Calculations on Ba2Cu3 (No. 166) with DFT-r2SCAN yield an energy above the convex hull of 116 meV per atom, a cohesive energy of 3.07 eV atom⁻¹, a DOS at the Fermi level of 0.52 per eV per atom, a band-structure Sommerfeld coefficient γ_band of 6.15 mJ/(mol K²) and a density of 5.38 g cm⁻³.

Calculations on Ca2NiPt3Si4 (No. 115) with DFT-r2SCAN yield an energy above the convex hull of 0.0 meV per atom, a cohesive energy of 5.38 eV atom⁻¹, a DOS at the Fermi level of 0.43 per eV per atom, a band-structure Sommerfeld coefficient γ_band of 10.2 mJ/(mol K²), a density of 8.23 g cm⁻³ and a formation energy with SOC of -0.919 eV atom⁻¹.

With DFT-r2SCAN, we obtain for Ca2Ag15In2 (No. 166) an energy above the convex hull of 34 meV per atom, a cohesive energy of 2.85 eV atom⁻¹, a DOS at the Fermi level of 0.36 per eV per atom, a band-structure Sommerfeld coefficient γ_band of 16.1 mJ/(mol K²) and a density of 8.41 g cm⁻³.

With DFT-r2SCAN, we obtain for CrFeNi6 (P4/mmm) an energy above the convex hull of 21 meV per atom, a cohesive energy of 4.55 eV atom⁻¹, a DOS at the Fermi level of 0.81 per eV per atom, a band-structure Sommerfeld coefficient γ_band of 15.20 mJ/(mol K²) and a density of 8.69 g cm⁻³.

Calculations on SrVGe3 (No. 194) with DFT-r2SCAN yield an energy above the convex hull of 70 meV per atom, a cohesive energy of 4.03 eV atom⁻¹, a DOS at the Fermi level of 0.38 per eV per atom, a band-structure Sommerfeld coefficient γ_band of 4.40 mJ/(mol K²) and a density of 6.00 g cm⁻³.

Calculations on Ba2Pd6Bi (No. 12) with DFT-r2SCAN yield an energy above the convex hull of 65 meV per atom, a cohesive energy of 3.92 eV atom⁻¹, a DOS at the Fermi level of 0.59 per eV per atom, a band-structure Sommerfeld coefficient γ_band of 12.42 mJ/(mol K²), a density of 9.40 g cm⁻³ and a formation energy with SOC of -0.470 eV atom⁻¹.

With DFT-r2SCAN, we obtain for BaMgPdSn2 (I-4m2) an energy above the convex hull of 82 meV per atom, a cohesive energy of 3.50 eV atom⁻¹, a DOS at the Fermi level of 0.39 per eV per atom, a band-structure Sommerfeld coefficient γ_band of 4.55 mJ/(mol K²), a density of 6.31 g cm⁻³ and a formation energy with SOC of -0.622 eV atom⁻¹.

Calculations on YVOSe2 (No. 12) with DFT-r2SCAN yield an energy above the convex hull of 62 meV per atom, a cohesive energy of 5.49 eV atom⁻¹, a DOS at the Fermi level of 0.03 per eV per atom, a band-structure Sommerfeld coefficient γ_band of 0.40 mJ/(mol K²) and a density of 5.78 g cm⁻³.

With DFT-r2SCAN, we obtain for CuPd3Se6 (R3) an energy above the convex hull of 69 meV per atom, a cohesive energy of 3.38 eV atom⁻¹, a DOS at the Fermi level of 0.48 per eV per atom, a band-structure Sommerfeld coefficient γ_band of 11.4 mJ/(mol K²) and a density of 7.10 g cm⁻³.

With r2SCAN+rVV10, we obtain for La2GeSe (No. 15) an energy above the convex hull of 1 meV per atom, a cohesive energy of 5.49 eV atom⁻¹, a DOS at the Fermi level of 0.16 per eV per atom, a band-structure Sommerfeld coefficient γ_band of 1.52 mJ/(mol K²) and a density of 6.02 g cm⁻³.

With r2SCAN+U, we obtain for Ba2FeInO6 (No. 123) an energy above the convex hull of 72 meV per atom, a DOS at the Fermi level of 0.45 per eV per atom, a band-structure Sommerfeld coefficient γ_band of 10.7 mJ/(mol K²) and a density of 6.54 g cm⁻³.

Calculations on Sr2CuAuSb2 (No. 187) with r2SCAN+rVV10 yield an energy above the convex hull of 14 meV per atom, a cohesive energy of 3.81 eV atom⁻¹, a DOS at the Fermi level of 0.02 per eV per atom, a band-structure Sommerfeld coefficient γ_band of 0.36 mJ/(mol K²), a density of 7.01 g cm⁻³ and a formation energy with SOC of -0.905 eV atom⁻¹.

With DFT-r2SCAN, we obtain for CoRh7 (No. 225) an energy above the convex hull of 21 meV per atom, a cohesive energy of 5.34 eV atom⁻¹, a DOS at the Fermi level of 1.07 per eV per atom, a band-structure Sommerfeld coefficient γ_band of 20.16 mJ/(mol K²) and a density of 11.97 g cm⁻³.

Calculations on La3Cu3Al (No. 63) with DFT-r2SCAN yield an energy above the convex hull of 2 meV per atom, a cohesive energy of 4.13 eV atom⁻¹, a DOS at the Fermi level of 0.83 per eV per atom, a band-structure Sommerfeld coefficient γ_band of 13.72 mJ/(mol K²) and a density of 6.52 g cm⁻³.

Calculations on Cu3Ag2Al8 (No. 65) with DFT-r2SCAN yield an energy above the convex hull of 68 meV per atom, a cohesive energy of 3.64 eV atom⁻¹, a DOS at the Fermi level of 0.22 per eV per atom, a band-structure Sommerfeld coefficient γ_band of 6.6 mJ/(mol K²) and a density of 4.94 g cm⁻³.

In the lab, Fe2CuGe2 (Pmma) shows a Sommerfeld coefficient of 25.2 mJ/(mol K²) (at a low temperature, from the heat capacity, on a polycrystal). With DFT-r2SCAN, we obtain for Fe2CuGe2 (No. 51) an energy above the convex hull of 52 meV per atom, a cohesive energy of 4.19 eV atom⁻¹, a DOS at the Fermi level of 0.28 per eV per atom, a band-structure Sommerfeld coefficient γ_band of 3.25 mJ/(mol K²) and a density of 7.88 g cm⁻³.